Simulation summary

We ran DFT (PBEsol) on Ge1 Zr1 (Cmcm, orthorhombic) and found that its cell volume per atom is 18.3 Å³ per atom.

When As1 Ga1 In4 Sb4 (Imm2, orthorhombic) ((001) in-plane biaxial strain of -1.6%) is calculated with PET-OMat-S (machine-learned potential), the cell volume per atom is 33.3 Å³ per atom.

When Ag1 Cs1 F5 K1 (Pmmm, orthorhombic) ((3+3) SL) is calculated with DFT (PBEsol), the cell volume per atom is 19.9 Å³ per atom.

We ran r2SCAN+rVV10 on Ga1 O1 P1 Zn1 (P21, monoclinic) and found that its cell volume per atom is 15.9 Å³ per atom.

We ran r2SCAN+U on Al18 Ca3 Cr1 O48 Si1 Y9 (P1, triclinic) and found that its cell volume per atom is 10.8 Å³ per atom.

When MgCdZn2Te4 (I-42m) is calculated with r2SCAN+rVV10, the cell volume per atom is 31.0 Å³ per atom.

We ran SevenNet-l3i5 (machine-learned potential) on Ga2 Nd1 Sb1 (P4/mmm, tetragonal) and found that its cell volume per atom is 23.8 Å³ per atom.

We ran OFR2 on BaRuIrAs2 (I-4m2) and found that its cell volume per atom is 21.1 Å³ per atom.

When Au1 Ba2 Ge3 (P-6m2, hexagonal) is calculated with DFT (r2SCAN), the cell volume per atom is 28.4 Å³ per atom.

When CaMn2Sb2 (P-3m1) (+3% biaxial strain in the (0001) plane) is calculated with DFT (PBEsol) (remark: not the ground state), the cell volume per atom is 23.6 Å³ per atom.

When F (R-3m, rhombohedral) (at 1.5 gigapascals) is calculated with PBEsol+D3, the cell volume per atom is 12.7 Å³ per atom.

We ran DFT (r2SCAN) on As2 Co1 La1 Ni1 (P4/nmm, tetragonal) and found that its cell volume per atom is 16.8 Å³ per atom.

When K2 O1 (Pnma, orthorhombic) is calculated with DFT (r2SCAN), the cell volume per atom is 19.8 Å³ per atom. As measured, K2 O1 (Fm-3m) has a volume of 22.22 Å³/atom (diffraction).

We ran r2SCAN+D3(BJ) on Br1 Eu1 O1 (P4/nmm, tetragonal) and found that its cell volume per atom is 20.5 Å³ per atom. In the lab, it shows a volume of 20.57 Å³/atom (diffraction).

We ran MACE-MPA-0+D3(BJ) (machine-learned potential) on Hg2 Pb2 S3 Se1 (R3m, rhombohedral) and found that its cell volume per atom is 23.7 Å³ per atom.

When Co2 Mg7 O9 (Cmmm, orthorhombic) is calculated with hybrid DFT (HSE06), the cell volume per atom is 9.3 Å³ per atom.

We ran DFT (PBEsol) on H2 Na2 S1 (C2/c, monoclinic) and found that its cell volume per atom is 14.4 Å³ per atom.

We ran DFT (r2SCAN) on Sr2OS (R-3m) and found that its cell volume per atom is 22.0 Å³ per atom.

When LiCu3 (Pm-3m) is calculated with SevenNet-0 (machine-learned potential), the cell volume per atom is 11.9 Å³ per atom.

When Co3 Ir1 (Amm2, orthorhombic) is calculated with DFT (r2SCAN), the cell volume per atom is 11.8 Å³ per atom.

We ran DFT (r2SCAN) on Al1 Nb1 O3 (P-6m2, hexagonal) and found that its cell volume per atom is 10.2 Å³ per atom.

We ran DFT (r2SCAN) on SiGeO4 (Pnc2) and found that its cell volume per atom is 8.4 Å³ per atom.

We ran DFT (r2SCAN) on B5 Os3 Sr2 (C2, monoclinic) and found that its cell volume per atom is 14.6 Å³ per atom.

When As1 Hf2 Si3 (Cmcm, orthorhombic) is calculated with DFT (r2SCAN), the cell volume per atom is 16.9 Å³ per atom.

We ran DFT (r2SCAN) on Au1 Hf1 Nb1 Zr1 (P4mm, tetragonal) and found that its cell volume per atom is 19.7 Å³ per atom.

When Cu3 V1 (Pm-3m, cubic) is calculated with DFT (r2SCAN), the cell volume per atom is 12.6 Å³ per atom.

We ran DFT-LDA on Ag2 Al2 S1 Se3 (C2, monoclinic) and found that its cell volume per atom is 22.4 Å³ per atom.

When Be1 Se2 Zn1 (P3m1, trigonal) (-4.5% uniaxial strain parallel to [0001]) is calculated with DFT (r2SCAN), the cell volume per atom is 19.5 Å³ per atom.

We ran DFT (r2SCAN) on Bi1 O6 Pt1 Sr1 (P312, trigonal) and found that its cell volume per atom is 15.1 Å³ per atom.

We ran r2SCAN+rVV10 on C14H10N2O5 (P21, monoclinic) and found that its cell volume per atom is 9.4 Å³ per atom.

When Co1 Cs3 O4 (Pnma, orthorhombic) is calculated with r2SCAN+U, the cell volume per atom is 22.2 Å³ per atom.

When Au3 Ni1 Y4 (Amm2, orthorhombic) is calculated with DFT (r2SCAN), the cell volume per atom is 22.9 Å³ per atom.